DFT results

Within HSE06, BaCaCu2Ag2 [P-3m1] is found to have a lowest zone-center optical phonon frequency (negative if imaginary) of 59.38 cm^-1. Within r²SCAN+SOC, C5H3BrO2 [Pna21, No. 33] is found to have a SOC-induced valence-band spin splitting of 0.00 meV and a conduction-band spin splitting of 0.00 meV. AuPSe3Sn [P-1, No. 2] was studied in r²SCAN+rVV10, where its Pugh's ratio B/G equals 1.71, its vl equals 2.37 km/s, its vt equals 1.36 km/s, its Debye-averaged speed of sound equals 1.51 km/s, its Debye temperature TD equals 151 K and its amorphous limit of the lattice thermal conductivity equals 0.32 W/(m K). intermetallic SrScPt2Zn2 [P-3m1, No. 164] was studied in r2SCAN (remark: metallic, and in good metals electrons carry most of the heat), where its Pugh's ratio B/G equals 3.56, its vl equals 3.50 km/s, its vt equals 1.58 km/s, its Debye-averaged speed of sound equals 1.78 km/s, its Debye temperature TD equals 194 K and its amorphous limit of the lattice thermal conductivity equals 0.49 W/(m K). Within HSE06, C8H12BrN3O3S [P21, No. 4] is found to have a theoretical bandgap of 3.89 eV. ClIY [C2/m, No. 12] was studied in r²SCAN+rVV10 shifted to the HSE06 gap, where its nb(589 nm) equals 1.28, its refractive index n for 589 nm light polarised nearly normal to the b–c plane equals 2.13 and its refractive index (589 nm, 6° from c) equals 3.50. intermetallic TiPt6Al [P4/mmm, No. 123] was studied in r2SCAN, where its occupation n_3d per Ti atom equals 2.7, its barycentre of the filled part of the Ti 3d band referenced to the Fermi energy equals -3.16 eV, its occupation n_5d per Pt atom equals 8.9, its barycentre of the filled part of the Pt 5d band referenced to the Fermi energy equals -3.79 eV, its occupation n_3p per Al atom equals 2.1 and its barycentre of the filled part of the Al 3p band referenced to the Fermi energy equals -5.06 eV. intermetallic ZrNb2Mn3 [P4/mmm, No. 123] was studied in r2SCAN (remark: metallic, and in good metals electrons carry most of the heat), where its Pugh's ratio B/G equals 2.54, its vl equals 4.36 km/s, its vt equals 2.21 km/s, its Debye-averaged speed of sound equals 2.48 km/s, its Debye temperature TD equals 289 K and its amorphous limit of the lattice thermal conductivity equals 0.75 W/(m K). Within HSE06, HgSSe3Zn3 [R3m, No. 160] is found to have a theoretical smallest valence-to-conduction band separation at the same k-point of 1.73 eV and a theoretical SOC-corrected band gap of 1.60 eV. the barium copper indium phosphide BaCuInP2 [C2/m, No. 12] was studied in r²SCAN shifted to the HSE06 gap, where its theoretical energy difference ΔE (absorption onset minus band gap) equals 0.26 eV, its photon energy at which the direct absorption coefficient reaches 10 μm⁻¹ equals 1.99 eV, its α_direct at λ = 589 nm equals 16 per μm and its limiting efficiency of a 0.5-micrometre-thick solar cell based on the direct absorption spectrum equals 22.1 %. intermetallic CoNi2Zn3 [Cmmm, No. 65] was studied in r2SCAN, where its theoretical bandgap equals 0.00 eV. the lead yttrium oxide PbY2O2 [I4/mmm, No. 139] was studied in r2SCAN, where its average net Bader charge per Pb atom equals -1.23 e, its average net Bader charge per Y atom equals 2.06 e and its average net Bader charge per O atom equals -1.44 e. intermetallic FeCoPd3 [P21/m, No. 11] was studied in r2SCAN, where its occupation n_3d per Fe atom equals 6.4, its barycentre of the filled part of the Fe 3d band referenced to the Fermi energy equals -3.65 eV, its occupation n_3d per Co atom equals 7.7, its barycentre of the filled part of the Co 3d band referenced to the Fermi energy equals -2.60 eV, its occupation n_4d per Pd atom equals 9.3 and its barycentre of the filled part of the Pd 4d band referenced to the Fermi energy equals -3.23 eV. the tungsten manganese boride WMnB [Pnma, No. 62] was studied in r2SCAN, where its modulus of rigidity equals 203 GPa, its Young modulus equals 500 GPa, its Poisson coefficient equals 0.23, its density ρ equals 13 g cm⁻³, its hydrostatic bulk modulus equals 307 GPa and its A^U equals 0.31. Within r²SCAN+rVV10, BrHgLiS [Pmma, No. 51] is found to have a theoretical bandgap of 3.08 eV. the tantalum cobalt boride TaCo3B2 [P6/mmm, No. 191] was studied in r2SCAN, where its lightness (L*) equals 80, its a* value equals 0.00, its b* equals 3 and its chroma (C*ab) equals 3. V2O5 [Pnma] was studied in r²SCAN+rVV10 and r²SCAN, where its vibrational frequency with the highest IR intensity equals 677 cm^-1, its integrated IR intensity (strongest peak) equals 4820 km/mol, its total IR intensity equals 9264 km/mol and its highest infrared-active longitudinal optical mode frequency equals 1104 cm^-1. As2Ga10SiTe13Zn2 [P1, No. 1] was studied in r²SCAN+rVV10, where its E_f equals -0.38 eV per atom. Within r2SCAN, the nickel aluminum sulfide NiAlS2 [I212121, No. 24] (at 600 K) is found to have a median mean free path of heat-carrying phonons of 24 nm, a median group velocity vg of the heat carriers of 2.9 km/s and a median relaxation time τ of the heat carriers of 8.3 ps. Within HSE06, the (111) surface of Mg2C [Fm-3m] (15.7 Å film) is found to have an E_vac − E_CBM of 1.80 eV. Within r2SCAN, half-Heusler HfPdSn [F-43m] (+1.2% biaxial strain in the (111) plane) is found to have an atomic volume of 21.3 Å^3/atom. Measurements on unstrained HfPdSn (F-43m) find a volume of 20.83 Å³/atom (diffraction). the palladium gallium iodide PdGa2I8 [C2/m, No. 12] was studied in r²SCAN+rVV10, where its bulk modulus B equals 10 GPa. Within DD-RSH-CAM, V_{Mg} in Mg2S4SeZn3 [I-4m2, No. 119] (remark: further charges may be stable) is found to have a trap level Et − Ev (0/-1) of 1.77 eV, a trap depth Ec − Et (0/-1) of 2.48 eV, a trap level Et − Ev (-1/-2) of 2.15 eV and a trap depth Ec − Et (-1/-2) of 2.11 eV. Within HISS, the nickel tungsten selenide NiWSe4 [P2/c, No. 13] (+0.75% uniaxial strain along [100]) is found to have an electronic DOS in a window of about ±0.4 eV centered on the Fermi energy of 0.453 states/eV per atom. Within r2SCAN, the bismuth platinum scandium oxide BiPtScO6 [P42nm, No. 102] is found to have an average on-site force constant of Bi of 394 N/m, an average on-site force constant of Pt of 655 N/m, an average on-site force constant of Sc of 227 N/m and an average on-site force constant of O of 216 N/m. Within HSE06, Al_{i} in strontium aluminum antimonide Sr3AlSb3 [Cmce, No. 64] is found to have a trap level Et − Ev (+3/+2) of 0.41 eV, a trap depth Ec − Et (+3/+2) of 0.62 eV, a trap level Et − Ev (+2/+1) of 0.51 eV, a trap depth Ec − Et (+2/+1) of 0.51 eV, a trap level Et − Ev (+1/0) of 1.00 eV and a trap depth Ec − Et (+1/0) of 0.03 eV. Within r2SCAN, PdPt3Sb8 [R-3] is found to have an atomic volume of 23.0 Å^3/atom. Within r2SCAN, CaGa [Cmcm] is found to have a superconducting gap Δ of 0.15 meV, a relative width of the superconducting gap distribution of 170 %, a λL of 59 nm, a coherence length ξ of 530 nm, a renormalized Sommerfeld coefficient γ0(1 + λep) of 3.4 mJ/(K² mol of formula units) and a spin-summed Fermi-level DOS of 0.45 per eV per atom. Within HSE06, Tl2HoErSe4 [P2/m] (remark: 4f levels left out) is found to have a theoretical smallest valence-to-conduction band separation at the same k-point of 1.84 eV, a theoretical SOC-corrected band gap of 1.51 eV and a theoretical spin-orbit-corrected direct band-gap energy of 1.78 eV. Within HSE06, RbK2PuO5 [Immm] is found to have a theoretical bandgap of 3.28 eV. Within r2SCAN, NbCu2Zn3 [P4/mmm] is found to have an atomic volume of 13.6 Å^3/atom. the hafnium titanium oxide HfTiO4 [I41md, No. 109] was studied in r²SCAN+D3(BJ)-ATM, where its lowest zone-center optical phonon frequency (negative if imaginary) equals 71.34 cm^-1, its average electronic part of the relative permittivity equals 5.570, its directionally averaged long-wavelength refractive index equals 2.360 and its birefringence Δn (ne − no) equals 0.153. In experiments on HfTiO4 (orthorhombic, Pbcn), the refractive index is 2.08 (film, at 550 nm, as deposited, XPS Hf:Ti 0.48:0.52).